## AuPd8La3 (R3m)
r2SCAN meta-GGA results
volume: 19.3 Å³/atom

## BiCrTb3Nd3Te (P-6)
r2SCAN meta-GGA results
volume: 30.4 Å³/atom

## Mn3NbTe4 (P-43m)
GGA-PBEsol results
volume: 27.1 Å³/atom

## SrV2O6 (C222)
r2SCAN meta-GGA results
volume: 14.4 Å³/atom
experiment: SrV2O6 (Pnma): volume = 12.49 Å³/atom (diffraction)

## AlGa2As3 (P3m1), under biaxial strain of +2.4% in the (0001) plane
r2SCAN meta-GGA results
volume: 23.7 Å³/atom

## Cu3PtMg2 (R-3m)
MACE-MPA-0 (machine-learned potential) results
volume: 15.1 Å³/atom

## ZrMgN2 (R-3m), under an applied pressure of 5 GPa
vdW-DF-C09 results
volume: 11.2 Å³/atom

## SnK2As2 (Ibam)
CHGNet 0.3.0+D3(BJ) (machine-learned potential) results
volume: 31.4 Å³/atom

## PdPuPH (P-6m2)
r2SCAN meta-GGA results
volume: 15.0 Å³/atom

## K2O (Fd-3m)
r2SCAN meta-GGA results
volume: 31.1 Å³/atom
experiment: K2O (Fm-3m): volume = 22.22 Å³/atom (diffraction)

## YSe2F (P21)
r2SCAN+rVV10 results
volume: 22.2 Å³/atom

## Sn2InNa (P212121)
r2SCAN+rVV10 results
volume: 29.5 Å³/atom